Computed values

compound  symmetry  system  method  remark  result  lab value
MnNi3S4  P-43m  -  GAM  -  volume per atom 17.3 Å^3/atom  -
yttrium iridium oxide Y₃IrO₆  R-3, no. 148  n-type carriers  r2SCAN + SOC  The electrons are so heavy that they may hop rather than move in bands, which the calculation assumes  peak τ-scaled power factor σS²/τ at room temperature 12 ×10¹⁰ W/(m K² s); peak τ-scaled power factor σS²/τ at 600 K 12 ×10¹⁰ W/(m K² s); peak τ-scaled power factor σS²/τ at 900 K 11 ×10¹⁰ W/(m K² s)  -
Cu-Be-Al compound Cu₁₆Be₃Al₂  Fm-3m, no. 225  along: 1 0 0  DFT-r2SCAN  -  ideal tensile strength along ⟨100⟩ 22.6 GPa; strain at ultimate tensile strength (UTS) 25 %  -
Ru-Ir-Ga compound RuIr₅Ga₆  Immm, no. 71  -  DFT-r2SCAN  -  bulk modulus 245 GPa  -
Heusler-type trimanganese silicide  -  -  MS2  -  volume per atom 10.8 Å^3/atom  volume 11.67 Å³/atom (diffraction)
Sr₃Ge₂B₆O₁₆  P-1, no. 2  -  DFT-r2SCAN  -  heat of formation -2.69 eV atom⁻¹  -
CuPtWO6  Pc  -  DFT-r2SCAN  -  specific heat at constant volume at 298 K 0.309 J/(g K)  -
C₃Ge₂Si  Imm2, no. 44  -  DFT-HSE06  doubtful: it includes the strain energy of another functional's geometry  heat of formation 0.50 eV atom⁻¹  -
zinc hexafluoroantimonate  P-1, no. 2  -  r2SCAN+rVV10  -  hole density-of-states effective mass 16 mₑ; VB effective density of states at room temperature 1.6e+21 per cm³; splitting of the top two valence bands 0.00 eV  -
Sn₆GeSi₅  P3m1, no. 156  -  SOGGA  -  heat of formation 0.14 eV atom⁻¹  -
palladium beryllium silicide Pd₄Be₇Si  P-3m1, no. 164  spin-orbit: if heavy  r2SCAN with the coupling to phonons  -  γ (r2SCAN, with SOC correction if any) 11.66 mJ/(mol K²)  -
potassium nickel oxide KNiO₂  P2₁/c, no. 14  -  r2SCAN+U  the magnetic order is undecided  maximum local magnetic moment 1.05 μ_B; magnetization 0.00 T; lowest energy among non-FM spin configurations, referenced to FM -0.4 meV per magnetic atom  -
hafnium silver silicide HfAgSi₂  P4/nmm, no. 129  -  DFT-r2SCAN  -  D(E) averaged from about 0.2 eV below to about 0.2 eV above EF 0.383 states/eV per atom; GH 75.41 GPa; VRH Young's modulus 189.4 GPa; C11 225.4 GPa; C12 114.6 GPa; C13 83.43 GPa  -
LaY3Cr4O12  Pm  -  r2SCAN+U  -  m*h (9° off [10−1]) 3.3 mₑ; hole effective mass along the b axis 4.4 mₑ; m*h (12° off [101]) 5.2 mₑ  -
(120)-oriented KGeON surface  Pca2₁, no. 29  K (out of KGe) termination above O, N, Ge (out of KGe) and K, from the bulk band edges  DFT-HSE06  -  valence band maximum below the vacuum level 4.80 eV  -
strontium manganese tantalum oxide Sr₃MnTa₂O₉  P-3m1, no. 164  -  r2SCAN+U  -  energy separation to the next valence band of the same spin 0.00 eV  -
GdAl₀.₅Ti₀.₅O₃  Pnma, no. 62  chemically disordered alloy  r2SCAN+U  -  heat of formation -3.59 eV atom⁻¹  -
tin vanadium fluoride Sn₂VF₆  C2/m, no. 12  -  r2SCAN + SOC  -  m_orb(V) for M ∥ b -0.027 μ_B  -
BeCdGe₂P₄  I-4, no. 82  manganese on the germanium site (Mn_Ge), 2d position, fractional coordinates 0, 0.5, 0.75, optimal growth conditions for forming this defect  r2SCAN with HSE06 band edges  -  E_form at the VBM (q = -1) 1.76 eV; E_form at the VBM (q = -2) 3.23 eV  -
La-Rh-Sn compound La₃Rh₈Sn  R3m, no. 160  119Sn Mössbauer parameters  DFT-r2SCAN  -  Sn Mössbauer isomer shift with respect to CaSnO₃ or SnO₂ 2.29 mm/s; quadrupole splitting (QS) at the Sn site 0.17 mm/s; electric field gradient Vzz at Sn -2.02 ×10²¹ V/m²; EFG asymmetry parameter η at the Sn site 0.00  -
hannayite ((NH₄)₂Mg₃(HPO₄)₄·8H₂O)  -  -  r2SCAN+rVV10  -  bulk modulus 52 GPa  -
Cu₄CoGe₂S₇  C2, no. 5  -  DFT-r2SCAN  -  magnitude of CQ(Ge) 27.2 MHz; highest zero-field quadrupole resonance frequency of the Ge nuclei 4.43 MHz  -
copper indium chloride Cu₂InCl₆  C2/c, no. 15  -  r2SCAN+U+rVV10  -  Cu 3d electron count per atom (filled states) 9.6; barycentre of the filled part of the Cu 3d band referenced to the Fermi energy -2.74 eV; In 5s electron count per atom (filled states) 0.8; barycentre of the filled part of the In 5s band referenced to the Fermi energy -7.32 eV; In 5p electron count per atom (filled states) 1.4; Cl 3p electron count per atom (filled states) 5.5  -
barium yttrium indium sulfide Ba₂YInS₅  Cmc2₁, no. 36  at T = 600 K  r2SCAN+rVV10  -  median phonon mean free path for heat conduction 11 nm; thermal-conductivity-weighted median phonon group velocity 2.0 km s⁻¹; median relaxation time of heat-carrying phonons 5.4 ps  -